{"formula": "MgO3Sn2", "sg": "Pnma, #62", "xc": "r²SCAN", "rms displacement of Mg along the a axis at 298 K [Å]": 0.111, "rms displacement of Mg along the b axis at 298 K [Å]": 0.081, "rms displacement of Mg along c at 298 K [Å]": 0.087, "rms displacement of Sn along the a axis at 298 K [Å]": 0.087, "rms displacement of Sn along the b axis at 298 K [Å]": 0.085, "rms displacement of Sn along c at 298 K [Å]": 0.088}
{"formula": "AgKO4Se", "sg": "P31c, #159", "xc": "HSE", "computed bandgap energy [eV]": 3.7}
{"formula": "CaTeO4", "sg": "Pbcn", "xc": "r2SCAN+U, scaled to measurement", "r2SCAN+U-derived photon energy of Mn(II) emission [eV]": 2.14}
{"formula": "α-quartz GeO2", "lab value": "band gap 6.6 eV (hexagonal, quartz type)", "xc": "r2SCAN+U+rVV10", "computed bandgap energy [eV]": 4.2}
{"formula": "ordered Cd0.25Zn0.75Te", "sg": "P-43m, #215", "xc": "HSE06+D3", "V/N [Å3/atom]": 29}
{"formula": "IrRh2Sc", "sg": "Cmmm, #65", "xc": "r²SCAN", "shear modulus of elasticity [GPa]": 113, "Young modulus [GPa]": 291, "transverse contraction ratio": 0.29, "density ρ [g/cm³]": 12.4, "K [GPa]": 228, "universal anisotropy": 0.65}
{"formula": "Sc5MgAl6", "sg": "Immm", "xc": "r²SCAN", "Sc 3d partial density of states at the Fermi level per eV per Sc atom": 0.64, "Al 3p partial density of states at the Fermi level per eV per Al atom": 0.15}
{"formula": "CaMg4Zn", "sg": "Pmma", "xc": "GGA-PBEsol", "shear modulus of elasticity [GPa]": 16, "Young modulus [GPa]": 42}
{"formula": "Ta5V2", "sg": "R-3m, #166", "xc": "r²SCAN", "density ρ [g/cm³]": 14.28, "average nearest-neighbor distance [Å]": 2.718, "a-axis lattice constant [Å]": 4.560, "lattice parameter c [Å]": 19.50, "mean V-site bond distance (CN = 8) [Å]": 2.762}
{"formula": "AuCuS2Se2", "sg": "P21/m, #11", "case": "T/K = 300", "xc": "r²SCAN", "phonon frequency below which 50% of the heat is carried [cm^-1]": 35, "phonon frequency below which 90% of the heat is carried [cm^-1]": 72}
{"formula": "amorphous Hf91La9 oxide", "xc": "r2SCAN+rVV10", "remark": "a learned potential made the glass", "density ρ [g/cm³]": 9.169, "Young modulus [GPa]": 145.544, "average cation coordination": 6.535, "average bond length [Å]": 2.150, "energy of formation [eV/atom]": -3.750}
{"formula": "InSbO4", "sg": "Cmmm", "case": "at 600 K", "xc": "r²SCAN", "κ_L along a in a single 100 nm grain [W/m-K]": 11, "κ_L along b in a single 100 nm grain [W/m-K]": 5.7, "κ_L along c in a single 100 nm grain [W/m-K]": 14}
{"formula": "Cr2GaSe4", "sg": "Fd-3m, #227", "xc": "r²SCAN", "reflectivity at 450 nm [%]": 25, "reflectivity at 550 nm [%]": 29, "reflectivity at 633 nm [%]": 28, "reflectivity at 650 nm [%]": 27}
{"formula": "AuCu4Zn", "sg": "P21/m, #11", "xc": "r²SCAN", "real part of the dielectric function at 633 nm": -16, "ε″(633 nm)": 9.3}
{"formula": "benitoite-type BaO9Si4", "xc": "r²SCAN", "first moment of the normalized barium partial phonon density of states [cm^-1]": 90, "first moment of the normalized silicon partial phonon density of states [cm^-1]": 578, "first moment of the normalized oxygen partial phonon density of states [cm^-1]": 541}
{"formula": "O2RbSc", "sg": "P212121, #19", "case": "(1 0 0) surface", "xc": "r²SCAN", "γ_surf [J/m^2]": 1.1}
{"formula": "As4HfPd4TiZr", "sg": "Pm, #6", "case": "hole-type charge carriers", "xc": "r2SCAN + SOC", "remark": "The undoped crystal's own electrons and holes change the coefficient by 10 μV/K or more up to 10²⁰ per cm³ at 300 K, up to 10²¹ at 600 K and up to 10²¹ at 900 K, and the second set's often at heavier doping and lower temperature too. Those values hang on the overlap, and on giving electrons and holes the same relaxation time. r2SCAN can close a real gap. HSE06 gives these bands no gap", "Seebeck coefficient at 900 K and a carrier concentration of 1e+18 cm⁻³ [μV/K]": 24, "Seebeck coefficient at 900 K and a carrier concentration of 1e+19 cm⁻³ [μV/K]": 25, "Seebeck coefficient at 900 K and a carrier concentration of 1e+20 cm⁻³ [μV/K]": 30, "Seebeck coefficient at 900 K and a carrier concentration of 1e+21 cm⁻³ [μV/K]": 61}
{"formula": "AgBi2O8Te", "sg": "C2/m, #12", "xc": "r²SCAN", "optical absorption per unit volume of a small spherical particle in water between 400 and 700 nm [μm²/μm³]": 13, "optical absorption per unit volume of a small spherical particle in water between 700 and 1350 nm [μm²/μm³]": 15}
{"formula": "cubic O3Y2", "sg": "Ia-3, #206", "case": "germanium–hydrogen complex (Ge_Y–H_i)", "xc": "r²SCAN", "remark": "some electrons of Ge_Y–H_i(-4) may be the host's own", "(2-/4-) level relative to the valence band maximum [eV]": 4.74}
{"formula": "CuGaLaMg", "sg": "F-43m, #216", "xc": "r²SCAN", "La 5d partial density of states at the Fermi level per eV per La atom": 0.64, "La 4f partial density of states at the Fermi level per eV per La atom": 0.10, "Cu 3d partial density of states at the Fermi level per eV per Cu atom": 0.082, "Ga 4s partial density of states at the Fermi level per eV per Ga atom": 0.023, "Ga 4p partial density of states at the Fermi level per eV per Ga atom": 0.50}
{"formula": "CaRu2GeP", "sg": "Fmm2", "xc": "HSE", "N(E) within ~0.4 eV of E_F [states/eV per atom]": 0.333, "highest Gamma-point phonon wavenumber of the calculated cell [cm^-1]": 395.4}
{"formula": "a-Y0.7Sr0.3O1.35/4H-SiC interface", "xc": "r2SCAN with hybrid band edges", "remark": "a learned potential made the glass", "valence band lineup (4H-SiC measured from Y0.7Sr0.3O1.35) [eV]": 2.25}
{"formula": "In3AsTe3", "sg": "Cm", "case": "at 600 K", "xc": "r2SCAN+rVV10", "lattice thermal conductivity κ_L in the a direction [W/m-K]": 0.83, "LTC along the b-axis [W/m-K]": 1.4, "phonon thermal conductivity parallel to c [W/m-K]": 0.82}
{"formula": "F6K2LuNa", "sg": "I4/m, #87", "case": "at the lattice parameters of Rb2NaLuF6", "xc": "r²SCAN", "computed bandgap energy [eV]": 6.2}
{"formula": "film of Nb3Se4(10-10) (P63/m) on LaPd3(110) (Pm-3m)", "xc": "r2SCAN+rVV10", "interface separation energy [J/m^2]": 1.78, "minimum distance across the interface d_min [Å]": 2.57, "contact potential difference Φ(Nb3Se4) − Φ(LaPd3) [eV]": 0.22}
{"formula": "C3H4O2N2", "sg": "C2/c, #15", "xc": "r2SCAN+rVV10", "enthalpy of formation [eV/atom]": -0.5}
{"formula": "NSc6Sn2", "sg": "Fm-3m, #225", "xc": "HSE", "bulk modulus [GPa]": 87}
{"formula": "AgAlS2", "sg": "Pna21", "case": "(010) surface, 7.9 Å film", "xc": "r²SCAN", "CBM depth below vacuum [eV]": 3.7}
{"formula": "VSn4Se10", "sg": "C2/m", "case": "sheet, 1 layer", "xc": "r2SCAN+D3(BJ)", "energy of cleavage [J/m^2]": 0.3}
{"formula": "CRh3Sc", "sg": "Pm-3m, #221", "xc": "r²SCAN", "remark": "may be too low, without LO-TO splitting", "high-frequency edge of the phonon DOS [cm^-1]": 680}
{"formula": "film of Ba2ZnBi2(010) (Ibam) on Cs2ZrCl6(100) (Fm-3m)", "xc": "r2SCAN+rVV10", "interface separation energy [J/m^2]": 0.263, "minimum distance across the interface d_min [Å]": 3.51, "potential step due to the interface dipole [eV]": 0.809}
{"formula": "CaNi2As2", "sg": "P-3m1", "lab value": "CaNi2As2 (I4/mmm): band gap 0 eV (a metal, no gap)", "xc": "HSE", "computed bandgap energy [eV]": 0.0}